crystal  space group  case  theory  remark  calculated electronic band gap [eV]  experiment
NaK2F3  I4/mmm  -  SCAN  -  6.58  -
Ru2NiAl3  P4/mmm  -  HSE12  -  0.00  -
Hf4RhIn  P4/mmm  -  DFT-HSE06  -  0.00  -
RuRhCdSn  F-43m  at the lattice parameters of RuRhZnSn  DFT-HSE06  -  0.00  -
CaFe2O4  I41/amd  -  DFT-HSE06  -  3.44  CaFe2O4 (Pnma): band gap 1.9 eV (p-type)
C9H9BN6O3  P63/m  -  r2SCAN+rVV10  -  3.72  -
PbTe  P63/mmc  -1% uniaxial strain along [0001]  PBEsol0  -  0.82  unstrained PbTe (rock-salt, Fm-3m): band gap 0.3 eV
Pd3Au2Sn  Cmmm  -  DFT-HSE06  -  0.00  -
Nd0.238La0.762AlO3  Pm-3m  chemically disordered alloy  DFT-HSE06  4f levels left out  4.86  -
RbBO2  R-3c  -  BLYP  -  3.78  -
La2CdZnP2O2  P-4m2  at the lattice parameters of La2CdZnAs2O2  sX-LDA  -  1.58  -
SrAg2Se2  P-3m1  -  DFT (LDA)  -  0.38  -
Sc2V3Fe  P63/mmc  -  DFT-r2SCAN  -  0.00  -
Ba3SrPb2Ti2O12  R-3  -  DFT-HSE06  -  3.07  -
Sr2Sb2O7 weberite  -  -  DD-RSH-CAM with spin-orbit coupling  -  5.03  optical gap 4.3 eV (from a Tauc plot, at an unstated temperature, by diffuse reflectance, on a powder)
TaNi2Al5  I4/mmm  pressurized to 6 GPa  SCAN  -  0.00  -
CuGa2AsSe2  I-4m2  -  HSE12s  -  1.09  -
Ca2CdUS6  R3  -  r2SCAN+rVV10  -  1.30  -
CaMgSe2  R-3m  start: r²SCAN  GW (G0W0@r2SCAN)  -  4.40  -
GaNbO3  Cm  -  DFT-r2SCAN  -  0.80  -
CuYGe  P63mc  at the lattice parameters of CuYSn  DFT-HSE06  -  0.00  -
MgZnGeO4  Imma  -  DFT-HSE06  -  4.21  -
TbTiSi  P4/nmm  -  DFT-r2SCAN  4f levels left out  0.00  -
BaSn2  P-3m1  -  HSE06+D3  -  0.00  -
Cs2U2O7  C2/m  -  DFT-HSE06  -  3.52  -
TlSmGeS4  P21/m  -  DFT-HSE06  4f levels left out  2.86  -
Ag4Mg2F9  C2/c  -  DFT-HSE06  -  0.00  -
InPbO3  P-31m  -  DFT-PBEsol  -  0.00  -
TiTa2Nb3C3  R3  -  DFT-PBEsol  -  0.00  -
Ti2NbGe6  C222  -  DFT-HSE06  -  0.00  -
MgAu6Bi  P4/mmm  -  DFT-r2SCAN  -  0.00  -
Nb3Ru5B2  P4/mbm  -  DFT-r2SCAN  -  0.00  -